[PET-MAD, by thermodynamic integration] WTaB3 in No. 63: melting point predicted by a universal machine-learning interatomic potential = 2578 K, melting enthalpy ΔHm from a foundation-model potential = 227.0 kJ/mol, relative volume change upon melting from a universal machine-learning interatomic potential = 9.5 %
[PET-MAD, by thermodynamic integration] Al5CuPd2La2 in No. 72: melting point predicted by a universal machine-learning interatomic potential = 1199 K, melting enthalpy ΔHm from a foundation-model potential = 167 kJ/mol, relative volume change upon melting from a universal machine-learning interatomic potential = 2.6 %
[PET-OMat, by thermodynamic integration] LuVB4 in Cmmm: melting point predicted by a universal machine-learning interatomic potential = 2516 K, melting enthalpy ΔHm from a foundation-model potential = 305.4 kJ/mol, relative volume change upon melting from a universal machine-learning interatomic potential = 14.9 %
[PET-MAD, by thermodynamic integration] Al2Ti in No. 141: melting point predicted by a universal machine-learning interatomic potential = 1834 K, melting enthalpy ΔHm from a foundation-model potential = 88.2 kJ/mol, relative volume change upon melting from a universal machine-learning interatomic potential = 7.8 %
[PET-MAD, by thermodynamic integration] B2 InPd: melting point predicted by a universal machine-learning interatomic potential = 1198 K, melting enthalpy ΔHm from a foundation-model potential = 27.2 kJ/mol, relative volume change upon melting from a universal machine-learning interatomic potential = 8.0 %; vs experiment: melting point = 1558 K
[PET-MAD, by thermodynamic integration] ZrPdAl in P-62c: melting point predicted by a universal machine-learning interatomic potential = 1484 K, melting enthalpy ΔHm from a foundation-model potential = 64.2 kJ/mol, relative volume change upon melting from a universal machine-learning interatomic potential = 2.7 %
[PET-MAD, by thermodynamic integration] RhScSi2 in No. 62: melting point predicted by a universal machine-learning interatomic potential = 1501 K, melting enthalpy ΔHm from a foundation-model potential = 99.6 kJ/mol, relative volume change upon melting from a universal machine-learning interatomic potential = 7.3 %
[PET-MAD, by thermodynamic integration] Zr3Rh4Ge4 in Immm: melting point predicted by a universal machine-learning interatomic potential = 1631 K, melting enthalpy ΔHm from a foundation-model potential = 300 kJ/mol, relative volume change upon melting from a universal machine-learning interatomic potential = 5.5 %
[PET-MAD, by thermodynamic integration] Al11Tc4 in No. 2: melting point predicted by a universal machine-learning interatomic potential = 2028 K, melting enthalpy ΔHm from a foundation-model potential = 430 kJ/mol, relative volume change upon melting from a universal machine-learning interatomic potential = 6.4 %
[PET-MAD, by thermodynamic integration] IrScB2 in No. 62: melting point predicted by a universal machine-learning interatomic potential = 1866 K, melting enthalpy ΔHm from a foundation-model potential = 116.4 kJ/mol, relative volume change upon melting from a universal machine-learning interatomic potential = 9.6 %
[PET-OMat, by thermodynamic integration] In5Pd4Ni in No. 123: melting point predicted by a universal machine-learning interatomic potential = 810 K, melting enthalpy ΔHm from a foundation-model potential = 94 kJ/mol, relative volume change upon melting from a universal machine-learning interatomic potential = 7.9 %
[PET-MAD, by thermodynamic integration] NaLi2Bi in Fm-3m: melting point predicted by a universal machine-learning interatomic potential = 885 K, melting enthalpy ΔHm from a foundation-model potential = 37.2 kJ/mol, relative volume change upon melting from a universal machine-learning interatomic potential = 13.5 %